When SrGa2S4 [Fddd] is calculated with MS2, the formation enthalpy is -1.27 eV/atom.

When Zr4InGe7 [I-4m2] is calculated with r²SCAN, the average interband dielectric loss factor ε″ over the 800–2500 nm band is 36.

We ran r²SCAN with HSE06 band edges on Al on S's site in chalcopyrite CuAlS2 [I-42d] and found that its ε(−/2−) − E$_v$ is 3.04 eV and its E$_c$ − ε(−/2−) is 0.11 eV.

When rhombohedral B$_2$Fe$_7$La$_3$ [R$\bar{3}$m, no. 166] is calculated with r²SCAN, the La 5d PDOS at E$_F$ (states/eV/La atom) is 0.47, the La 4f PDOS at E$_F$ (states/eV/La atom) is 0.085, the Fe 3d PDOS at E$_F$ (states/eV/Fe atom) is 0.59 and the B 2p PDOS at E$_F$ (states/eV/B atom) is 0.13.

We ran r²SCAN on orthorhombic MgZn$_3$ [Pmmn, no. 59] and found that its bandwidth of hyperbolic dispersion is 0.00 eV and its average interband dielectric loss factor ε″ over the 800–2500 nm band is 49.

We ran r²SCAN on tetragonal P$_2$Rh$_3$ (111) [P$\bar{4}$m2, no. 115] (terminated by P over Rh) and found that its vertical relaxation of surface phosphorus (negative towards the centre of the slab) is -0.13 Å.

We ran PBEsol on A-site-ordered perovskite Cu$_3$O$_{12}$V$_4$Y and found that its magnetic moment per atom is 0.03 μ_B/atom.

We ran HSE06 on (NH4)2V3O8 [P4bm] and found that its largest sphere-integrated V moment magnitude is 0.68 μB.

We ran r²SCAN shifted to the HSE06 gap on monoclinic Ba$_2$N$_6$Re$_2$Sr [C2/m, no. 12] and found that its long-wavelength refractive index is 2.28, its electronic contribution to the dielectric constant is 5.19, its n at 589 nm is 2.39, its long-wavelength birefringence is 0.275, its birefringence Δn at 589 nm is 0.301 and its Abbe number V$_d$ is 14.

We ran HSE06 on a Zr$_{Fe}$ center (site 2 of 2) in orthorhombic iron disilicide [Cmce, no. 64] (1-in-16 replacement) and found that its computed largest energy gap near the Fermi level is 1.051 eV and its computed ε(lowest unoccupied) − ε(highest occupied) is 1.051 eV. Experiment gives undoped FeSi2 (beta (orthorhombic), Cmce) a band gap of 0.81 eV (single crystal, 4 K, optical transmission).

When tetragonal In$_4$Pd$_2$Sc [P4/mmm, no. 123] is calculated with r²SCAN, the interband imaginary permittivity ε″ at 0.5 eV is 70, the interband imaginary permittivity ε″ at 0.75 eV is 34, the interband imaginary permittivity ε″ at 1 eV is 25, the interband imaginary permittivity ε″ at 1.25 eV is 23, the interband imaginary permittivity ε″ at 1.5 eV is 20 and the interband imaginary permittivity ε″ at 2 eV is 16.

When BaGaGe2As3 [Pnma] is calculated with HSE06, the computed bandgap is 0.95 eV.

When orthorhombic As$_2$Bi$_3$Ga$_3$In$_2$ [Imm2, no. 44] ((001) in-plane biaxial strain of +1.5%) is calculated with PBEsol, the volume per atom is 30.6 Å^3/atom.

We ran r²SCAN on monoclinic IrPTe [P2$_1$/c, no. 14] and found that its electron DOS mass m$_{de}$ is 1.6 m_e, its N$_c$ at room temperature is 4.8e+19 per cm³, its E$_{CB2}$ − E$_{CB1}$ is 0.00 eV, its hole mass is 0.39 m_e, its m*$_{DOS}$,h is 0.68 m_e and its N$_V$ (300 K) is 1.4e+19 per cm³.

When monoclinic KNaO$_6$V$_2$ [C2/c, no. 15] (at a temperature of 300 K) is calculated with r²SCAN, the median mean free path (MFP) of heat-conducting phonons is 4.6 nm, the median speed of heat-carrying phonons is 2.5 km s⁻¹ and the median lifetime of heat-carrying phonons is 1.8 ps.

When monoclinic AgBrCl [Cm, no. 8] is calculated with r²SCAN+rVV10, the magnetic moment per atom is 0.00 μ_B/atom.